Computed values

DD-RSH-CAM with spin-orbit coupling predicts that HfBrCl [P-3m1] has a theoretical VBM–CBM gap of 1.2 eV.
DFT (PBE) predicts that CsCaPd4As4 [P4/mmm] has a net magnetic moment μ of 0.0 Bohr magnetons per atom.
r2SCAN+rVV10 predicts that AuPH2 [P3121] has a ρ_calc of 6.33 g cm⁻³ and an E_coh of 3.07 eV per atom.
DFT (PBEsol) predicts that cubic Li8S3O [Pm-3m] has an average volume per atom of 13 Å³ per atom.
r2SCAN meta-GGA gives monoclinic lutetium scandium tungsten nitride LuScW2N6 [Pc] an electronic dielectric constant of 12.19.
r2SCAN+rVV10 gives orthorhombic HBO2 [P2_12_12_1] an average volume per atom of 7 Å³ per atom. Experiment gives HBO2 (P21/c) a volume of 8.87 Å³/atom (diffraction).
r2SCAN meta-GGA predicts that defect chalcopyrite HgGa2Se4 [I-4] has an average volume per atom of 26 Å³ per atom.
r2SCAN meta-GGA gives tetragonal Cs2ZnSiO4 [I-4] a ρ_calc of 5.15 g cm⁻³, a decomposition energy (negative if stable) of 16 meV/atom and an E_coh of 4.64 eV per atom.